Calculated properties

HfAg in P21/m by LDA (VWN) -> density of states within about 0.2 eV of the Fermi level 1.113 states/eV per atom, mean Fermi velocity 2.306 10⁵ m/s
TiPtSSe3 in Pm, -0.75% biaxial strain in the (100) plane by r2SCAN+D3(BJ) -> longest distance from Ti to its first shell of neighbours 2.652 Å, strain normal to the (100) plane 0.747 %
rubidium beryllium phosphate in Pna2_1 by r2SCAN -> bulk modulus 65 GPa
Cu3ORbSe in P3m1 by PBEsol (remark: doubtful) -> mean electronic relative permittivity 5.621, long-wavelength refractive index (mean over directions) 2.371
Eu3In2P4 in Pnnm by rVV10 -> lattice constant a 6.544 Å, lattice constant b 16.059 Å, lattice constant c 4.338 Å; vs measured: a = 6.699, b = 16.097, c = 4.271 Å (90 K, diffraction, on the paper's own axes)
Ir3La3Si7 in Amm2 by r2SCAN -> states at the Fermi level 0.40 per eV per atom
Cu2Y(10-11) surface in P6/mmm by r2SCAN -> work function 3.5 eV
BiO4Rb3 in R3c by r2SCAN -> volume 22 Å³/atom
matlockite-type strontium fluorobromide by r2SCAN -> rms displacement along one axis at 0 K (Sr) 0.043 Å, rms displacement along one axis at 0 K (Br) 0.048 Å, rms displacement along one axis at 0 K (F) 0.063 Å
MoNiRu2 in Imm2 by r2SCAN -> formation energy 0.1 eV/atom
La3Zn9Ga2 in Immm by r2SCAN -> nearest neighbours (Zn–Zn) 2.54 Å, nearest neighbours (Zn–Ga) 2.55 Å, nearest neighbours (La–Zn) 3.13 Å
Nb4AuSiC2 in P-6m2 by r2SCAN -> reflectance (450 nm) 48 %, reflectance (550 nm) 50 %, reflectance (633 nm) 53 %, reflectance (650 nm) 53 %